Task: estimate the r2SCAN with HSE06 band edges result for antisite S on the Ga sublattice in tetragonal AGS (in the growth that favours it most).
Answer: charge-state +1 formation energy (EF at the VB maximum) 1.86 eV, charge-state 0 formation energy (EF at the VB maximum) 2.24 eV and charge-state -1 formation energy (EF at the VB maximum) 3.35 eV

Task: estimate the LAK result for layered perovskite Sr2RuO4 in I4/mmm.
Answer: c33 243 GPa, c44 66.5 GPa and c66 57.1 GPa
Experiment gives it a C33 of 257.2 GPa (tetragonal layered perovskite, single crystal, 4 K, resonant ultrasound spectroscopy), a C44 of 65.7 GPa (300 K, resonant ultrasound spectroscopy) and a C66 of 65.5 GPa (tetragonal layered perovskite, single crystal, 4 K, resonant ultrasound spectroscopy).

Q: What does r2SCAN+rVV10 give for amorphous La46Si35Ti19 oxide (remark: a learned potential made the glass; this method failed its lab check; its conductivities tend to be low)?
A: The harmonic (Allen-Feldman) thermal conductivity at 100 K is 0.370 W m⁻¹ K⁻¹, the harmonic (Allen-Feldman) thermal conductivity at 150 K is 0.488 W m⁻¹ K⁻¹, the harmonic (Allen-Feldman) thermal conductivity at 200 K is 0.569 W m⁻¹ K⁻¹, the harmonic (Allen-Feldman) thermal conductivity at 250 K is 0.626 W m⁻¹ K⁻¹, the harmonic (Allen-Feldman) thermal conductivity at 400 K is 0.721 W m⁻¹ K⁻¹ and the harmonic (Allen-Feldman) thermal conductivity at 500 K is 0.752 W m⁻¹ K⁻¹.

Task: estimate the r2SCAN+rVV10 result for Al2 Br8 In1 Rb1 in R3̄.
Answer: mean atomic volume 34 Å3/atom

Task: estimate the DFT (r2SCAN) result for Ag4SiS4 in C2 (remark: has imaginary modes).
Answer: electronic part of the relative permittivity (εel) 7.36, refractive index (RI) 2.71, double refraction 0.319, reflectivity below the band gap 0.213, electronic polarizability 30.1 Å³ per formula unit and frequency of the highest polar LO mode 514 cm^-1

Q: What does r2SCAN+U give for Cu1 Ni4 O5(001) in Pnnm?
A: The surface ionization energy is 4.8 eV.

Task: estimate the DFT (r2SCAN) result for a neutral Mg monovacancy in wolframite-type magnesium molybdate (Mg-rich).
Answer: net magnetic moment change Δμ 0.0 μB

Q: What does r2SCAN+rVV10 give for Zn₀.₅₈Sn₀.₄₂O₁.₄₂ glass (remark: a learned potential made the glass)?
A: The mass density is 6.216 g/cm³, the Young's modulus E is 119.208 GPa, the mean cationic coordination number ⟨CN⟩ is 5.000, the average distance between bonded atoms is 2.035 Å and the formation energy is -1.679 eV/atom.